First-principles data

AlRu2Y2 (Cmce) by r2SCAN => interband ε2 (0.5 eV) 50, interband ε2 (0.75 eV) 49, interband ε2 (1 eV) 39, interband ε2 (1.25 eV) 37, interband ε2 (1.5 eV) 27, interband ε2 (2 eV) 19
2H-NbS2, Nb 3d core electrons, reference: niobium, in space group 229 by r2SCAN => initial state part of the shift 1.12 eV
In2La (Imma) by r2SCAN => magnetisation 0.051 T, spin polarisation at Fermi level 4 %
P63/mmc La(0001) on R-3m Bi2Te3(0001) by r2SCAN+rVV10 (remark: this method failed a lab check: work of separation) => work of separation 1.76 J/m²
ordered Hf0.75Ti0.25O2 (P-1), (-112) face by r2SCAN => surface ionization energy 7.14 eV
AlLu3O6 (Cmc2_1), Lu self-interstitial, in the growth limit that most favours this defect by r2SCAN with HSE06 band edges => formation energy with Fermi level at valence band top (charge -3) 25.56 eV
Mn3O4 (I41/amd) by r2SCAN+U, Reuss's bound at 300 K => bulk modulus 133 GPa [observed: bulk modulus = 137.4 GPa]
Rh2Ni3Co2 (C2/m) by r2SCAN+SOC => magnetic anisotropy constant 0.25 MJ/m³, magnetic anisotropy energy 0.025 meV per magnetic atom, magnetic anisotropy field 0.55 T, magnetic hardness parameter 0.49, bound on the energy product 256 kJ/m³, spin magnetisation 1.13 T
Pd2AuGaO5 (P2/m) by r2SCAN => density 7.96 g/cm³, energy above competing phases 129 meV/atom, cohesive energy 3.95 eV/atom, states at Fermi level 0.16 per eV per atom
Ga3Sr3Ge2SbO14 (P321) by an estimate of Ce³⁺'s light (PBEsol ΔSCF and a learned potential's force constants, scaled to measurement) => estimated energy of Ce³⁺'s 5d-4f emission 2.95 eV
NiFe (C2/m) by r2SCAN => colour CIELAB (L*) 82, colour CIELAB (a*) 0.00, colour CIELAB (b*) 2, colour CIELAB (C*) 2
ordered In0.75Al0.25P0.75As0.25 (Amm2) by MACE-MPA-0 (machine-learned potential) => lowest optical phonon at the zone centre (negative if imaginary) 53.16 cm⁻¹
UFrSbO6 (Imma) by r2SCAN => volume 17.4 Å³/atom
Ti2VMoC4 (C2/m) by r2SCAN => volume 9.8 Å³/atom
ZrSnBr6 (R-3), (11-20) face, slab thickness = 17.1 Å by rMS-RPBEl (remark: doubtful: it includes the strain energy of another functional's geometry) => surface energy -0.02 J/m2
MnAg3Cl8 (C2/m) by r2SCAN+U+rVV10 => mean Bader charge (Ag) 0.83 e, mean Bader charge (Mn) 1.46 e, mean Bader charge (Cl) -0.49 e
PdCrSbO6 (P42nm) by r2SCAN+SOC => magnetic anisotropy constant -0.23 MJ/m³, magnetic anisotropy energy -0.14 meV per magnetic atom
Y4SiTe2S (P2/m) by r2SCAN+rVV10 => resistivity times mean free path along worst axis 46.5 ×10⁻¹⁶ Ω m²
BaB4O7 (Pmn2_1), for T = 600 K by r2SCAN => lattice thermal conductivity 7.0 W/(m K), isotopically pure lattice thermal conductivity 7.1 W/(m K), lattice thermal conductivity in 100 nm grains 5.0 W/(m K), lattice thermal diffusivity 1.9 mm²/s, isochoric heat capacity 3.77 MJ/(m³ K), heat capacity weighted anharmonic linewidth percent of frequency 2.0
Ga2GeSe4 (P21) by r2SCAN+rVV10 => density 4.84 g/cm³, energy above competing phases 48 meV/atom, cohesive energy 3.49 eV/atom
In2MgTe4 (R-3m), for T = 300 K by r2SCAN+rVV10 => lattice thermal conductivity 3.5 W/(m K), isotopically pure lattice thermal conductivity 3.5 W/(m K), lattice thermal conductivity in 100 nm grains 2.3 W/(m K), lattice thermal diffusivity 3.0 mm²/s, isochoric heat capacity 1.17 MJ/(m³ K), heat capacity weighted anharmonic linewidth percent of frequency 3.8
Zr2RuHg (P4/mmm) by revTPSS => density of states within about 0.2 eV of the Fermi level 0.701 states/eV per atom, mean Fermi velocity 3.474 10⁵ m/s
FeNb2B2 (P4/mbm), Ni incorporated on the Fe sublattice, 1 out of 6 by PBEsol+DMFT => largest lasting moment of a d shell in the paramagnet 1.477 μB, largest instantaneous moment of a d shell 2.125 μB
CsTmZnTe3 (Cmcm), Zn on Tm's site by r2SCAN+rVV10 with HSE06 band edges (remark: further charges may be stable) => zero phonon line (electron capture at charge 0) 1.63 eV, relaxation energy (electron capture at charge 0) 0.32 eV, mean phonon energy (electron capture at charge 0) 14 meV, lower bound on the Huang Rhys factor (electron capture at charge 0) 22.3, classical barrier to nonradiative capture (electron capture at charge 0) 1.36 eV, emission peak if radiative (electron capture at charge 0) 1.31 eV